- tetragonal CaC2, +0.5% uniaxial strain along [110]: GGA-PBEsol lowest Γ-point phonon frequency excluding acoustic modes (imaginary reported as negative) 225.1 1/cm
- AlB2-type TaB2 (space group P6/mmm): PET-OMAD-S (machine-learned potential) mean atomic volume 9.0 Å3/atom; vs experimental value: volume 8.81 Å³/atom (diffraction)